{"compound": "orthorhombic TlF", "space_group": "Pbcm", "method": "a calculation of effective masses (r²SCAN on HSE06's structure, without spin-orbit coupling)", "hole effective mass in the lightest direction [m₀]": 2.85, "hole effective mass in the heaviest direction [m₀]": 3.71, "energy separation to the next band at the valence band maximum [eV]": 0.20, "minimum interband spacing to the next-higher band over near-edge electron states [eV]": 0.00, "minimum VB1–VB2 splitting over states near the VBM [eV]": 0.00, "average effective mass of the heavier carrier (r2SCAN) [m₀]": 3.19}
{"compound": "AlHS", "space_group": "P3m1", "method": "a calculation of effective masses (r²SCAN on HSE06+D3's structure, without spin-orbit coupling)", "hole effective mass in the lightest direction [m₀]": 0.35, "hole effective mass in the heaviest direction [m₀]": 3.36, "energy separation to the next band at the valence band maximum [eV]": 1.25, "minimum interband spacing to the next-higher band over near-edge electron states [eV]": 1.59, "minimum VB1–VB2 splitting over states near the VBM [eV]": 1.15}
{"compound": "tetragonal BeKP", "space_group": "P4/nmm", "method": "a calculation of effective masses (r²SCAN on HSE06's structure, without spin-orbit coupling)", "hole effective mass in the lightest direction [m₀]": 0.32, "hole effective mass in the heaviest direction [m₀]": 20.53, "energy separation to the next band at the valence band maximum [eV]": 0.00, "minimum interband spacing to the next-higher band over near-edge electron states [eV]": 0.02, "minimum VB1–VB2 splitting over states near the VBM [eV]": 0.00, "average effective mass of the heavier carrier (r2SCAN) [m₀]": 0.48}
{"compound": "delafossite InCuO₂", "space_group": "R3̄m", "method": "r²SCAN", "hole effective mass in the lightest direction [m₀]": 1.99, "hole effective mass in the heaviest direction [m₀]": 10.83, "energy separation to the next band at the valence band maximum [eV]": 0.73, "minimum interband spacing to the next-higher band over near-edge electron states [eV]": 3.68, "min[E_VB1(k) − E_VB2(k)] for the top two valence bands near the VBM (r2SCAN) [eV]": 0.32}
{"compound": "2H-CuScO2", "space_group": "P63/mmc", "method": "a calculation of effective masses (r²SCAN on HSE06's structure, without spin-orbit coupling)", "hole effective mass in the lightest direction [m₀]": 2.43, "hole effective mass in the heaviest direction [m₀]": 11.2, "energy separation to the next band at the valence band maximum [eV]": 0.00, "minimum interband spacing to the next-higher band over near-edge electron states [eV]": 0.40, "minimum VB1–VB2 splitting over states near the VBM [eV]": 0.00}
{"compound": "hexagonal MoTeSe", "space_group": "P6₃mc", "method": "a calculation of effective masses (r²SCAN on HSE06+D3's structure, without spin-orbit coupling)", "hole effective mass in the lightest direction [m₀]": 0.79, "hole effective mass in the heaviest direction [m₀]": 2.45, "energy separation to the next band at the valence band maximum [eV]": 0.35, "minimum interband spacing to the next-higher band over near-edge electron states [eV]": 0.62, "minimum VB1–VB2 splitting over states near the VBM [eV]": 0.01}
{"compound": "orthorhombic CdLaCsTe₃", "space_group": "Cmcm", "method": "r²SCAN", "hole effective mass in the lightest direction [m₀]": 0.31, "hole effective mass in the heaviest direction [m₀]": 2.91, "hole density-of-states effective mass [m₀]": 1.24, "energy separation to the next band at the valence band maximum [eV]": 0.11, "minimum VB1–VB2 splitting over states near the VBM [eV]": 0.00, "splitting between the spin-up and spin-down valence band maxima [eV]": 0.00}
{"compound": "monoclinic CuTe₂I", "space_group": "P2₁/c", "method": "a calculation of effective masses (r²SCAN on HSE06+D3's structure, without spin-orbit coupling)", "hole effective mass in the lightest direction [m₀]": 0.93, "hole effective mass in the heaviest direction [m₀]": 2.08, "energy separation to the next band at the valence band maximum [eV]": 0.25, "minimum interband spacing to the next-higher band over near-edge electron states [eV]": 0.02, "minimum VB1–VB2 splitting over states near the VBM [eV]": 0.00}
{"compound": "rhombohedral ScNaSe₂", "space_group": "R3̄m", "method": "a calculation of effective masses (r²SCAN on HSE06+D3's structure, without spin-orbit coupling)", "hole effective mass in the lightest direction [m₀]": 0.39, "hole effective mass in the heaviest direction [m₀]": 3.27, "energy separation to the next band at the valence band maximum [eV]": 0.00, "minimum interband spacing to the next-higher band over near-edge electron states [eV]": 1.56, "minimum VB1–VB2 splitting over states near the VBM [eV]": 0.00, "average effective mass of the heavier carrier (r2SCAN) [m₀]": 0.64}
{"compound": "cubic AuK₃SO₄", "space_group": "P4̄3m", "method": "r²SCAN+rVV10", "hole effective mass in the lightest direction [m₀]": 0.83, "hole effective mass in the heaviest direction [m₀]": 0.83, "hole density-of-states effective mass [m₀]": 0.78, "energy separation to the next band at the valence band maximum [eV]": 0.53, "minimum VB1–VB2 splitting over states near the VBM [eV]": 0.44, "splitting between the spin-up and spin-down valence band maxima [eV]": 0.00}
{"compound": "orthorhombic ordered Ga₀.₅Al₀.₅N", "space_group": "Pmn2₁", "method": "a calculation of effective masses (r²SCAN on HSE06's structure, without spin-orbit coupling)", "hole effective mass in the lightest direction [m₀]": 0.37, "hole effective mass in the heaviest direction [m₀]": 12.1, "energy separation to the next band at the valence band maximum [eV]": 0.58, "minimum interband spacing to the next-higher band over near-edge electron states [eV]": 0.41, "minimum VB1–VB2 splitting over states near the VBM [eV]": 0.06}
{"compound": "tetragonal AlSr₂SbO₆", "space_group": "P4/mmm", "method": "a calculation of effective masses (r²SCAN on HSE06's structure, without spin-orbit coupling)", "hole effective mass in the lightest direction [m₀]": 0.93, "energy separation to the next band at the valence band maximum [eV]": 0.63, "minimum interband spacing to the next-higher band over near-edge electron states [eV]": 3.68, "minimum VB1–VB2 splitting over states near the VBM [eV]": 0.56}
{"compound": "In3AsSe3", "space_group": "P3m1", "method": "a calculation of effective masses (r²SCAN on HSE06+D3's structure, without spin-orbit coupling)", "hole effective mass in the lightest direction [m₀]": 0.73, "hole effective mass in the heaviest direction [m₀]": 18.74, "energy separation to the next band at the valence band maximum [eV]": 0.00, "minimum interband spacing to the next-higher band over near-edge electron states [eV]": 1.45, "minimum VB1–VB2 splitting over states near the VBM [eV]": 0.00}
{"compound": "monoclinic ordered TeBr₀.₅Cl₀.₅", "space_group": "C2/m", "method": "a calculation of effective masses (r²SCAN on HSE06+D3's structure, without spin-orbit coupling)", "hole effective mass in the lightest direction [m₀]": 1.13, "hole effective mass in the heaviest direction [m₀]": 2.35, "energy separation to the next band at the valence band maximum [eV]": 0.83, "minimum interband spacing to the next-higher band over near-edge electron states [eV]": 0.45, "minimum VB1–VB2 splitting over states near the VBM [eV]": 0.39, "average effective mass of the heavier carrier (r2SCAN) [m₀]": 1.60}
{"compound": "orthorhombic Al₂InN₃", "space_group": "Cmc2₁", "method": "a calculation of effective masses (r²SCAN on HSE06's structure, without spin-orbit coupling)", "hole effective mass in the lightest direction [m₀]": 0.84, "hole effective mass in the heaviest direction [m₀]": 2.92, "energy separation to the next band at the valence band maximum [eV]": 0.07, "smallest r²SCAN direct gap between the first and second conduction bands near the band edge [eV]": 2.33, "minimum VB1–VB2 splitting over states near the VBM [eV]": 0.00}
{"compound": "KScO2", "space_group": "R-3m", "method": "a calculation of effective masses (r²SCAN on HSE06's structure, without spin-orbit coupling)", "hole effective mass in the lightest direction [m₀]": 1.18, "hole effective mass in the heaviest direction [m₀]": 8.55, "energy separation to the next band at the valence band maximum [eV]": 0.00, "minimum interband spacing to the next-higher band over near-edge electron states [eV]": 2.04, "minimum VB1–VB2 splitting over states near the VBM [eV]": 0.00}
{"compound": "Ca2HfP2Br2", "space_group": "R-3m", "method": "r²SCAN+rVV10", "hole effective mass in the lightest direction [m₀]": 0.20, "hole density-of-states effective mass [m₀]": 1.07, "energy separation to the next band at the valence band maximum [eV]": 0.00, "minimum VB1–VB2 splitting over states near the VBM [eV]": 0.00, "splitting between the spin-up and spin-down valence band maxima [eV]": 0.00}
{"compound": "orthorhombic Hf₃Li₂ON₄", "space_group": "Immm", "method": "r²SCAN", "hole effective mass in the lightest direction [m₀]": 0.18, "hole effective mass in the heaviest direction [m₀]": 44.77, "hole density-of-states effective mass [m₀]": 1.26, "energy separation to the next band at the valence band maximum [eV]": 0.23, "minimum VB1–VB2 splitting over states near the VBM [eV]": 0.17, "splitting between the spin-up and spin-down valence band maxima [eV]": 0.00}
{"compound": "HfSe3", "space_group": "P21/m", "method": "a calculation of effective masses (r²SCAN on HSE06+D3's structure, without spin-orbit coupling)", "hole effective mass in the lightest direction [m₀]": 0.21, "hole effective mass in the heaviest direction [m₀]": 2.60, "energy separation to the next band at the valence band maximum [eV]": 0.35, "minimum interband spacing to the next-higher band over near-edge electron states [eV]": 0.22, "minimum VB1–VB2 splitting over states near the VBM [eV]": 0.11, "abs(Ec↑ − Ec↓) [eV]": 0.00, "experimental value": "hole mass = 0.27 m_e (along b, nano-ARPES)"}
{"compound": "tetragonal WCdBa₂O₆", "space_group": "I4/m", "method": "a calculation of effective masses (r²SCAN on HSE06's structure, without spin-orbit coupling)", "hole effective mass in the lightest direction [m₀]": 0.99, "hole effective mass in the heaviest direction [m₀]": 1.02, "energy separation to the next band at the valence band maximum [eV]": 0.34, "minimum interband spacing to the next-higher band over near-edge electron states [eV]": 0.42, "minimum VB1–VB2 splitting over states near the VBM [eV]": 0.00}
{"compound": "rhombohedral Pb₂Rb₂O₃", "space_group": "R32", "method": "a calculation of effective masses (r²SCAN on HSE06's structure, without spin-orbit coupling)", "hole effective mass in the lightest direction [m₀]": 0.37, "hole effective mass in the heaviest direction [m₀]": 0.55, "energy separation to the next band at the valence band maximum [eV]": 1.35, "minimum interband spacing to the next-higher band over near-edge electron states [eV]": 0.00, "minimum VB1–VB2 splitting over states near the VBM [eV]": 1.25}
{"compound": "hexagonal CdHSBr", "space_group": "P6₃mc", "method": "a calculation of effective masses (r²SCAN on HSE06+D3's structure, without spin-orbit coupling)", "hole effective mass in the lightest direction [m₀]": 1.03, "hole effective mass in the heaviest direction [m₀]": 1.90, "energy separation to the next band at the valence band maximum [eV]": 0.31, "minimum interband spacing to the next-higher band over near-edge electron states [eV]": 1.12, "minimum VB1–VB2 splitting over states near the VBM [eV]": 0.00}
{"compound": "chalcopyrite CdSiAs₂", "method": "a calculation of effective masses (r²SCAN on HSE06's structure, without spin-orbit coupling)", "hole effective mass in the lightest direction [m₀]": 0.18, "hole effective mass in the heaviest direction [m₀]": 0.46, "energy separation to the next band at the valence band maximum [eV]": 0.27, "minimum interband spacing to the next-higher band over near-edge electron states [eV]": 0.31, "minimum VB1–VB2 splitting over states near the VBM [eV]": 0.20, "abs(Ec↑ − Ec↓) [eV]": 0.00}
{"compound": "orthorhombic AlBiTeO₆", "space_group": "Pna2₁", "method": "a calculation of effective masses (r²SCAN on HSE06's structure, without spin-orbit coupling)", "hole effective mass in the lightest direction [m₀]": 1.12, "hole effective mass in the heaviest direction [m₀]": 2.29, "energy separation to the next band at the valence band maximum [eV]": 0.57, "minimum interband spacing to the next-higher band over near-edge electron states [eV]": 0.06, "minimum VB1–VB2 splitting over states near the VBM [eV]": 0.26, "abs(Ec↑ − Ec↓) [eV]": 0.00}
{"compound": "monoclinic CsSbO₂", "space_group": "C2/c", "method": "a calculation of effective masses (r²SCAN on HSE06's structure, without spin-orbit coupling)", "hole effective mass in the lightest direction [m₀]": 1.20, "hole effective mass in the heaviest direction [m₀]": 18.02, "energy separation to the next band at the valence band maximum [eV]": 1.43, "minimum interband spacing to the next-higher band over near-edge electron states [eV]": 0.78, "minimum VB1–VB2 splitting over states near the VBM [eV]": 1.05, "abs(Ec↑ − Ec↓) [eV]": 0.00}
{"compound": "rhombohedral TlInB₂O₆", "space_group": "R3̄", "method": "a calculation of effective masses (r²SCAN on HSE06's structure, without spin-orbit coupling)", "hole effective mass in the lightest direction [m₀]": 1.31, "hole effective mass in the heaviest direction [m₀]": 3.10, "energy separation to the next band at the valence band maximum [eV]": 0.69, "smallest r²SCAN direct gap between the first and second conduction bands near the band edge [eV]": 3.81, "minimum VB1–VB2 splitting over states near the VBM [eV]": 0.35}
{"compound": "monoclinic NaSbO₂", "space_group": "C2/c", "method": "a calculation of effective masses (r²SCAN on HSE06's structure, without spin-orbit coupling)", "hole effective mass in the lightest direction [m₀]": 0.78, "hole effective mass in the heaviest direction [m₀]": 2.88, "energy separation to the next band at the valence band maximum [eV]": 1.25, "minimum interband spacing to the next-higher band over near-edge electron states [eV]": 1.41, "minimum VB1–VB2 splitting over states near the VBM [eV]": 0.87, "average effective mass of the heavier carrier (r2SCAN) [m₀]": 1.49}
{"compound": "NiAs-type BaO", "method": "a calculation of effective masses (r²SCAN on HSE06's structure, without spin-orbit coupling)", "hole effective mass in the lightest direction [m₀]": 1.591, "hole effective mass in the heaviest direction [m₀]": 1.836, "energy separation to the next band at the valence band maximum [eV]": 0.87}
{"compound": "Li2ZnO2", "space_group": "P-4m2", "method": "a calculation of effective masses (r²SCAN on HSE06's structure, without spin-orbit coupling)", "hole effective mass in the lightest direction [m₀]": 1.61, "hole effective mass in the heaviest direction [m₀]": 1.77, "energy separation to the next band at the valence band maximum [eV]": 0.00, "minimum interband spacing to the next-higher band over near-edge electron states [eV]": 2.45, "minimum VB1–VB2 splitting over states near the VBM [eV]": 0.00}
{"compound": "Pb2ThO4", "space_group": "P4/mmm", "method": "a calculation of effective masses (r²SCAN on HSE06's structure, without spin-orbit coupling)", "hole effective mass in the lightest direction [m₀]": 0.84, "hole effective mass in the heaviest direction [m₀]": 2.78, "energy separation to the next band at the valence band maximum [eV]": 0.77, "minimum interband spacing to the next-higher band over near-edge electron states [eV]": 1.84, "minimum VB1–VB2 splitting over states near the VBM [eV]": 0.62}
{"compound": "tetragonal ordered SrSn₀.₅Ge₀.₅O₃", "space_group": "I4/m", "method": "a calculation of effective masses (r²SCAN on HSE06's structure, without spin-orbit coupling)", "hole effective mass in the lightest direction [m₀]": 1.00, "hole effective mass in the heaviest direction [m₀]": 2.66, "energy separation to the next band at the valence band maximum [eV]": 0.00, "smallest r²SCAN direct gap between the first and second conduction bands near the band edge [eV]": 4.02, "minimum VB1–VB2 splitting over states near the VBM [eV]": 0.00}
{"compound": "chalcopyrite-type ZnGeP₂", "method": "a calculation of effective masses (r²SCAN on HSE06's structure, without spin-orbit coupling)", "hole effective mass in the lightest direction [m₀]": 0.35, "hole effective mass in the heaviest direction [m₀]": 0.42, "energy separation to the next band at the valence band maximum [eV]": 0.10, "minimum interband spacing to the next-higher band over near-edge electron states [eV]": 0.00, "minimum VB1–VB2 splitting over states near the VBM [eV]": 0.04, "average effective mass of the heavier carrier (r2SCAN) [m₀]": 0.40, "experimental value": "hole mass = 0.5 m_e (260 to 430 K, transport)"}